r²SCAN run on NaBO₂ (sodium metaborate) (R-3c), at 300 K finished: κ_L,a = 1.3 W/(m·K), lattice thermal conductivity along the b axis = 1.3 W/(m·K), κ_L,c = 1.1 W/(m·K)
r²SCAN run on Zr₂TiNi₄Sb₄ (I-42m), at 300 K finished: κ_L,a = 8.3 W/(m·K), lattice thermal conductivity along the b axis = 8.3 W/(m·K), κ_L,c = 7.7 W/(m·K)
r²SCAN run on Ca3Ta2O8 (C2/c), at 300 K finished: κ_L,a = 2.1 W/(m·K), lattice thermal conductivity along the b axis = 1.8 W/(m·K), κ_L,c = 2.1 W/(m·K)
r2SCAN+U run on Mn2Ti3O8 (C2/m), at 300 K finished: κ_L,a = 3.9 W/(m·K), lattice thermal conductivity along the b axis = 4.2 W/(m·K), κ_L,c = 4.7 W/(m·K)
r²SCAN run on Gd₅As₂O₁₀I (C2/m), at 600 K finished: κ_L,a = 1.6 W/(m·K), lattice thermal conductivity along the b axis = 1.9 W/(m·K), κ_L,c = 1.0 W/(m·K)
r2SCAN+rVV10 run on Ga2CrS4 (P-1), at 600 K finished: lattice thermal conductivity (k_L) = 4.2 W/(m·K), isotopically pure lattice thermal conductivity = 4.2 W/(m·K), polycrystalline lattice thermal conductivity (100 nm grain size) = 3.1 W/(m·K), lattice thermal diffusivity = 2.1 mm²/s, C_V/V = 2.00 MJ/(m³ K), heat-capacity-weighted anharmonic linewidth (% of frequency) = 3.1
r2SCAN+rVV10 run on Ag2MnSnSe4 (Pmn21), at 300 K finished: κ_L,a = 0.62 W/(m·K), lattice thermal conductivity along the b axis = 0.39 W/(m·K), κ_L,c = 0.50 W/(m·K)
r2SCAN+U run on VSiO(PO₄)₂ (P4/ncc), at 600 K finished: lattice thermal conductivity (k_L) = 2.4 W/(m·K), isotopically pure lattice thermal conductivity = 2.4 W/(m·K), polycrystalline lattice thermal conductivity (100 nm grain size) = 2.0 W/(m·K), lattice thermal diffusivity = 0.83 mm²/s, C_V/V = 2.91 MJ/(m³ K), heat-capacity-weighted anharmonic linewidth (% of frequency) = 4.1
r²SCAN run on InPS4 (I-4), at 600 K finished: lattice thermal conductivity (k_L) = 1.7 W/(m·K), isotopically pure lattice thermal conductivity = 1.7 W/(m·K), polycrystalline lattice thermal conductivity (100 nm grain size) = 1.3 W/(m·K), lattice thermal diffusivity = 1.1 mm²/s, C_V/V = 1.59 MJ/(m³ K), heat-capacity-weighted anharmonic linewidth (% of frequency) = 3.4
r2SCAN+rVV10 run on Sb2S3 (P-1), at 300 K finished: κ_L,a = 0.88 W/(m·K), lattice thermal conductivity along the b axis = 0.89 W/(m·K), κ_L,c = 0.52 W/(m·K); vs measured: Sb2S3 (Pnma): thermal conductivity = 1.3 W/(m K) (300 K)
r2SCAN+U run on Ba3Cr2WO9 (P63/mmc), at 600 K finished: κ_L,a = 3.1 W/(m·K), lattice thermal conductivity along the b axis = 3.1 W/(m·K), κ_L,c = 3.6 W/(m·K)
r²SCAN run on Zn₄BeS₅ (I-4m2), at 300 K finished: lattice thermal conductivity (k_L) = 20 W/(m·K), isotopically pure lattice thermal conductivity = 21 W/(m·K), polycrystalline lattice thermal conductivity (100 nm grain size) = 7.0 W/(m·K), lattice thermal diffusivity = 10 mm²/s, C_V/V = 1.96 MJ/(m³ K), heat-capacity-weighted anharmonic linewidth (% of frequency) = 1.2
r²SCAN run on alpha-Ta₃Ge, at 300 K (remark: metallic, and in good metals electrons carry most of the heat; the lattice part leaves out scattering by electrons, so may be too high) finished: κ_L,a = 4.5 W/(m·K), lattice thermal conductivity along the b axis = 4.5 W/(m·K), κ_L,c = 7.7 W/(m·K)
r²SCAN run on magnesium metagermanate ilmenite, at 300 K finished: lattice thermal conductivity (k_L) = 17 W/(m·K), isotopically pure lattice thermal conductivity = 17 W/(m·K), polycrystalline lattice thermal conductivity (100 nm grain size) = 9.5 W/(m·K), lattice thermal diffusivity = 5.6 mm²/s, C_V/V = 3.01 MJ/(m³ K), heat-capacity-weighted anharmonic linewidth (% of frequency) = 1.2
r²SCAN run on NaAlSi₂O₆ jadeite, at 300 K finished: κ_L,a = 7.4 W/(m·K), lattice thermal conductivity along the b axis = 8.0 W/(m·K), κ_L,c = 11 W/(m·K); vs measured: thermal conductivity = 6.661 W/(m K) (jadeite)
r²SCAN run on fluorite-type PtSn₂ (Fm-3m), at 600 K (remark: metallic, and in good metals electrons carry most of the heat; by r2SCAN, their part is 63 W/(m K) at 300 K; the lattice part leaves out scattering by electrons, so may be too high) finished: lattice thermal conductivity (k_L) = 1.7 W/(m·K), isotopically pure lattice thermal conductivity = 1.7 W/(m·K), polycrystalline lattice thermal conductivity (100 nm grain size) = 1.4 W/(m·K), lattice thermal diffusivity = 0.94 mm²/s, C_V/V = 1.81 MJ/(m³ K), heat-capacity-weighted anharmonic linewidth (% of frequency) = 5.3
r²SCAN run on Mg₂ZnSb₂ (P3m1), at 300 K finished: lattice thermal conductivity (k_L) = 1.3 W/(m·K), isotopically pure lattice thermal conductivity = 1.3 W/(m·K), polycrystalline lattice thermal conductivity (100 nm grain size) = 1.1 W/(m·K), lattice thermal diffusivity = 0.81 mm²/s, C_V/V = 1.61 MJ/(m³ K), heat-capacity-weighted anharmonic linewidth (% of frequency) = 7.0
r2SCAN+U run on NiNb₂O₆ (nickel niobate) (P321), at 600 K finished: lattice thermal conductivity (k_L) = 2.7 W/(m·K), isotopically pure lattice thermal conductivity = 2.7 W/(m·K), polycrystalline lattice thermal conductivity (100 nm grain size) = 2.4 W/(m·K), lattice thermal diffusivity = 0.77 mm²/s, C_V/V = 3.47 MJ/(m³ K), heat-capacity-weighted anharmonic linewidth (% of frequency) = 6.7
r2SCAN+rVV10 run on ordered Cs₀.₅Li₀.₅Cl (C2/c), at 300 K finished: lattice thermal conductivity (k_L) = 0.51 W/(m·K), isotopically pure lattice thermal conductivity = 0.52 W/(m·K), polycrystalline lattice thermal conductivity (100 nm grain size) = 0.46 W/(m·K), lattice thermal diffusivity = 0.39 mm²/s, C_V/V = 1.32 MJ/(m³ K), heat-capacity-weighted anharmonic linewidth (% of frequency) = 7.5
r²SCAN run on YNbRh₂Bi₂ (Pmn2₁), at 600 K finished: lattice thermal conductivity (k_L) = 2.9 W/(m·K), isotopically pure lattice thermal conductivity = 2.9 W/(m·K), polycrystalline lattice thermal conductivity (100 nm grain size) = 2.0 W/(m·K), lattice thermal diffusivity = 1.6 mm²/s, C_V/V = 1.83 MJ/(m³ K), heat-capacity-weighted anharmonic linewidth (% of frequency) = 1.5
r²SCAN run on Ba₂YCu₅S₆ (C2/m), at 300 K finished: κ_L,a = 1.0 W/(m·K), lattice thermal conductivity along the b axis = 1.8 W/(m·K), κ_L,c = 1.1 W/(m·K)
r²SCAN run on CaIn2SnO6 (R3), at 300 K finished: lattice thermal conductivity (k_L) = 10 W/(m·K), isotopically pure lattice thermal conductivity = 10 W/(m·K), polycrystalline lattice thermal conductivity (100 nm grain size) = 5.4 W/(m·K), lattice thermal diffusivity = 4.1 mm²/s, C_V/V = 2.52 MJ/(m³ K), heat-capacity-weighted anharmonic linewidth (% of frequency) = 1.8
r²SCAN run on Y₂ZnO₄ (C2/m), at 300 K finished: lattice thermal conductivity (k_L) = 2.1 W/(m·K), isotopically pure lattice thermal conductivity = 2.1 W/(m·K), polycrystalline lattice thermal conductivity (100 nm grain size) = 1.7 W/(m·K), lattice thermal diffusivity = 0.89 mm²/s, C_V/V = 2.38 MJ/(m³ K), heat-capacity-weighted anharmonic linewidth (% of frequency) = 7.5
r²SCAN run on 15R-zinc sulfide, at 600 K finished: κ_L,a = 13 W/(m·K), lattice thermal conductivity along the b axis = 13 W/(m·K), κ_L,c = 13 W/(m·K)
r²SCAN run on Na5GeP3 (P21/c), at 300 K finished: κ_L,a = 0.98 W/(m·K), lattice thermal conductivity along the b axis = 0.78 W/(m·K), κ_L,c = 0.86 W/(m·K)
r²SCAN run on PdCuAsO (P4/nmm), at 300 K (remark: metallic, and in good metals electrons carry most of the heat; the lattice part leaves out scattering by electrons, so may be too high) finished: κ_L,a = 6.2 W/(m·K), lattice thermal conductivity along the b axis = 6.2 W/(m·K), κ_L,c = 1.3 W/(m·K)
r²SCAN run on FeAs2 (Pnnm), at 300 K finished: κ_L,a = 38 W/(m·K), lattice thermal conductivity along the b axis = 35 W/(m·K), κ_L,c = 41 W/(m·K)
r2SCAN+rVV10 run on CaSn₂N₂ (R-3m), at 600 K finished: lattice thermal conductivity (k_L) = 5.1 W/(m·K), isotopically pure lattice thermal conductivity = 5.2 W/(m·K), polycrystalline lattice thermal conductivity (100 nm grain size) = 3.9 W/(m·K), lattice thermal diffusivity = 2.3 mm²/s, C_V/V = 2.17 MJ/(m³ K), heat-capacity-weighted anharmonic linewidth (% of frequency) = 4.3
r²SCAN run on LiLaS₂ (P2₁/c), at 300 K finished: κ_L,a = 1.8 W/(m·K), lattice thermal conductivity along the b axis = 1.7 W/(m·K), κ_L,c = 1.4 W/(m·K)
r2SCAN+rVV10 run on SnGeTe₃ (P-31m), at 600 K (remark: metallic, and in good metals electrons carry most of the heat; the lattice part leaves out scattering by electrons, so may be too high) finished: lattice thermal conductivity (k_L) = 0.93 W/(m·K), isotopically pure lattice thermal conductivity = 0.94 W/(m·K), polycrystalline lattice thermal conductivity (100 nm grain size) = 0.79 W/(m·K), lattice thermal diffusivity = 0.72 mm²/s, C_V/V = 1.29 MJ/(m³ K), heat-capacity-weighted anharmonic linewidth (% of frequency) = 4.7
r2SCAN+U run on alpha-cobalt metavanadate (C2/m), at 300 K finished: κ_L,a = 4.0 W/(m·K), lattice thermal conductivity along the b axis = 6.7 W/(m·K), κ_L,c = 3.9 W/(m·K)
r2SCAN+rVV10 run on P-copper(I) tetrathiomolybdate, at 300 K finished: lattice thermal conductivity (k_L) = 7.4 W/(m·K), isotopically pure lattice thermal conductivity = 7.5 W/(m·K), polycrystalline lattice thermal conductivity (100 nm grain size) = 4.9 W/(m·K), lattice thermal diffusivity = 4.3 mm²/s, C_V/V = 1.73 MJ/(m³ K), heat-capacity-weighted anharmonic linewidth (% of frequency) = 1.4